DFT results

Q: What does DD-RSH-CAM with spin-orbit coupling give for InGaBr₂ (Pmma, #51)?
A: The calculated Eg^dir − Eg (DD-RSH-CAM) is 0.33 eV.

Task: estimate the PBE result for a (001)-oriented surface of LaSn (Cmcm, #63).
Answer: work function φ 3.12 eV

Task: estimate the r2SCAN+rVV10 result for RbLiPtTe₂ (P2₁/m, #11).
Answer: enthalpy of formation -0.83 eV per atom

Measurements on Li (bcc, Im-3m) find a Young's modulus of 11.47 GPa (83 K). Measurements on Li (β (bcc, A2), Im-3m) find a shear modulus of 4.2 GPa.
Task: estimate the PBE result for Li (Fm-3m).
Answer: density of states within about 0.4 eV of the Fermi energy 0.489 states/eV per atom, modulus of rigidity (Hill average) 5.72 GPa, Hill Young's modulus EH 15.09 GPa, elastic modulus C11 16.44 GPa, elastic modulus C12 12.65 GPa and elastic modulus C44 11.47 GPa

Q: What does r2SCAN give for Na₇LiGe₄O₁₂ (P2/m, #10)?
A: The net magnetic moment μ is 0.00 μB per atom.

Task: estimate the WC result for calcium cyanamide (CaCN₂) (R3̄m, #166).
Answer: min. optical phonon freq. at Γ (imag. as negative) 254.7 cm-1

Measurements on As2O3 (P21/c) find a volume of 15.30 Å³/atom (diffraction).
Task: estimate the r2SCAN+D4 result for claudetite II (As2O3) (P21/c).
Answer: cell volume per atom 16.3 Å³ per atom

When Li2TiO3 (alloy, Fm-3m) is measured, the linear thermal expansion coefficient is 21.7 10⁻⁶/K (300 to 1000 K, linear fit of cell volume against temperature).
Q: What does a learned potential, quasi-harmonic to first order, on a structure that the potential relaxed and DFT didn't give for β-lithium metatitanate?
A: The average linear thermal expansion coefficient at 300 K (machine-learning potential) is 21.1 ppm/K, the Grüneisen parameter γ at 300 K (MLIP) is 2.03 and the MLIP-predicted isochoric thermal pressure coefficient at 300 K is 7.10 MPa/K.